[HSE06+D3] Mg(OH)Br [P3m1]: computed least direct gap = 4.10 eV, density = 3.69 g/cm³
[r²SCAN with HSE06 band edges] AgBSe2 [I-42d], Se on B's site (remark: further charges may be stable): transition level above valence band (0/-1) = 0.85 eV, transition level below conduction band (0/-1) = 1.77 eV, transition level above valence band (-1/-2) = 1.64 eV, transition level below conduction band (-1/-2) = 0.98 eV, transition level above valence band (-2/-3) = 2.01 eV, transition level below conduction band (-2/-3) = 0.61 eV
[DFT (r2SCAN)] Y3Co2Ge3 [Cmcm]: elastic constant (C44) = 59.3 GPa, elastic constant (C55) = 66.5 GPa, elastic constant (C66) = 74.3 GPa
[SCAN] CuAl2-type diiron boride: computed band gap = 0.00 eV [measured: band gap 0 eV (a metal, no gap)]
[DFT (r2SCAN)] Cu3WO6 [Pa-3]: energy above hull = 32 meV/atom, cohesive energy = 5.03 eV/atom, density = 6.69 g/cm³, formation energy with spin-orbit coupling = -1.351 eV/atom [measured: density 6620 kg/m³]
[DFT (r2SCAN)] tin [P6_3/mmc]: elastic constant C33 = 90.12 GPa, elastic constant C44 = 21.65 GPa, Poisson's ratio (Hill average) = 0.254, Vickers hardness (empirical estimate) = 3.857 GPa, longitudinal speed of sound in a polycrystal = 3.726 km/s, transverse speed of sound in a polycrystal = 2.140 km/s [measured: Sn (I41/amd): Poisson's ratio 0.36, Vickers hardness 7.2 kgf/mm² (polycrystal, 99.8% Sn, cast), transverse speed of sound 1670 m/s (298 K, rolled); Sn (white, I41/amd): longitudinal speed of sound 3.3 km/s (298 K)]
[DFT (r2SCAN)] ScMnCu4In2 [P4/mmm]: colour CIELAB (L*) = 75, colour CIELAB (a*) = 4, colour CIELAB (b*) = 9, colour CIELAB (C*) = 10
[DFT (LDA)] LaScInN3 [Imm2] (remark: doubtful: it includes the strain energy of another functional's geometry): formation energy = -1.16 eV per atom